Computed values

formula	space group	system	measured	method	calculated band gap E_g [eV]
ScGaAl2N4	Pm	+1.5% biaxial strain in the (010) plane	-	HSE06	4.31
RbAgO	I4/mmm, #139	-	-	GGA-PBE	1.43
CsPbBiF6	Ima2, #46	-	-	HSE06	4.95
Rb2(IO3)(NO3)	Cm, #8	-	-	an optimally tuned hybrid with spin-orbit coupling	5.12
HfAuAl	Pnma, #62	-	-	HSE06	0.00
LuAuS2	R-3m	-	-	an optimally tuned hybrid with spin-orbit coupling	3.18
Ca2HgAsP	Cmc21	-	-	DD-r²SCANH with spin-orbit coupling	1.22
InAl2As3	I-4m2, #119	-	-	PBE0@PBE	2.41
Sr2SbBr	R-3m, #166	-	-	r²SCAN+rVV10	1.32
2H-MoSeS	P63mc	-	MoSeS (P3m1): optical gap = 1.78 eV (film, 1 layer, 0 K, photoluminescence of the neutral exciton)	r²SCAN+rVV10	0.93
Ge2Si	I4_1/amd, #141	-	-	r²SCAN	0.72
AlAsCl6	P-3, #147	-	-	r²SCAN+rVV10	4.27